DFT results

Sn2NpTl3S6 (C2/m) / r2SCAN+rVV10 / Fermi-level density of states: 0.40 per eV per atom
Cd2HgS3 (Cmc21), sulfur on the mercury site (S_Hg) / DD-RSH-CAM / (2+/+) charge transition level above the VBM: 0.29 eV / (2+/+) charge transition level below the CBM: 1.77 eV / (+/0) charge transition level above the VBM: 1.09 eV / donor ionization energy (+/0): 0.97 eV / acceptor ionization energy (0/−): 1.86 eV / (0/−) charge transition level below the CBM: 0.20 eV
uranium trisilicide (Pm-3m) / MS2 / local spin moment on U: 0.00 Bohr magnetons
zircon-type hafnium(IV) silicate, (110) plane strained biaxially by -2% / r2SCAN0 / mean atomic volume: 10.5 Å^3/atom [measured: unstrained HfSiO4 (I41/amd): volume = 10.73 Å³/atom (diffraction)]
CsMnPaSe3 (Cmcm) / r2SCAN+rVV10 / Fermi-level density of states g(EF) in the presence of SOC: 0.16 per eV per atom
Zr3Te3SSe2 (Cm) / rVV10 / density of states N(E) averaged over approximately EF ± 0.4 eV: 0.270 states/eV per atom / G_Hill: 18.47 GPa / modulus of elasticity (Hill average): 45.71 GPa / frequency of the highest optical mode at Γ in the computed cell: 274.1 cm^-1 / enthalpy of mixing ΔH_mix from the Cm end members Zr3S4Se2 and Zr3Te4Se2: 9.728 meV atom⁻¹ / Poisson's ratio (Voigt–Reuss–Hill average): 0.237
NbV2N (C2/m) / PBEsol+DMFT / maximum long-time d-shell magnetic moment in the paramagnetic phase: 0.170 Bohr magnetons / largest unscreened (instantaneous) d-shell local moment: 1.815 Bohr magnetons / ratio of the quasiparticle effective mass to the band mass: 1.271
glassy Hf0.74La0.17Si0.09O1.92 / r2SCAN+rVV10 (remark: a learned potential made the glass) / harmonic lattice specific heat CV at 100 K: 0.127 kJ/(kg K) / harmonic lattice specific heat CV at 150 K: 0.185 kJ/(kg K) / harmonic lattice specific heat CV at 200 K: 0.231 kJ/(kg K) / harmonic lattice specific heat CV at 250 K: 0.265 kJ/(kg K) / harmonic lattice specific heat CV at 300 K: 0.290 kJ/(kg K) / harmonic lattice specific heat CV at 400 K: 0.323 kJ/(kg K)
Pd3Ti (P63/mmc) / r2SCAN / resistivity–mean free path product along the worst axis: 34.8 ×10⁻¹⁶ Ω m²
In3MnNa3Cl8 (R-3m) / r2SCAN+U+rVV10 / E_form: -1.50 eV atom⁻¹
AuCa2O2Cl (R-3m), (0001) plane strained biaxially by -1% / LDA / CBM effective mass: 0.48 m_e
ScCaSe2 (R-3m) / PBEsol / single-crystal elastic constant C13: 48.49 GPa / single-crystal elastic constant C33: 113.6 GPa / single-crystal elastic constant C44: 59.98 GPa / unscreened plasma energy averaged over polarisation directions: 4.135 eV / basal-plane Drude plasma energy ħω_p: 4.456 eV / unscreened plasma frequency along c: 3.402 eV
GaPtRuTi (I-4m2), Mössbauer hyperfine parameters of 99Ru / r2SCAN / Ru isomer shift relative to Ru metal: -0.40 mm/s / ruthenium nuclear quadrupole coupling e²Qq: 0.31 mm/s / Vzz(Ru): 4.01 ×10²¹ V/m² / ηQ(Ru): 0.00
Sr4ZnSi3 (Pmm2) / r2SCAN / mean atomic volume: 28.8 Å^3/atom
Ba0.5Sr0.5TiO3/KNb0.25Sb0.75O3, strained to PrScO3 (001) / a dielectric-dependent hybrid + SOC / barrier height for holes going from the first layer to the second layer: 0.512 eV / calculated Eg(first layer): 3.161 eV / calculated Eg(second layer): 2.754 eV
glassy Al0.86Mg0.14O1.43 / r2SCAN with HSE06's shift (remark: a learned potential made the glass) / calculated Tauc-plot optical bandgap: 5.345 eV / n at 633 nm: 1.672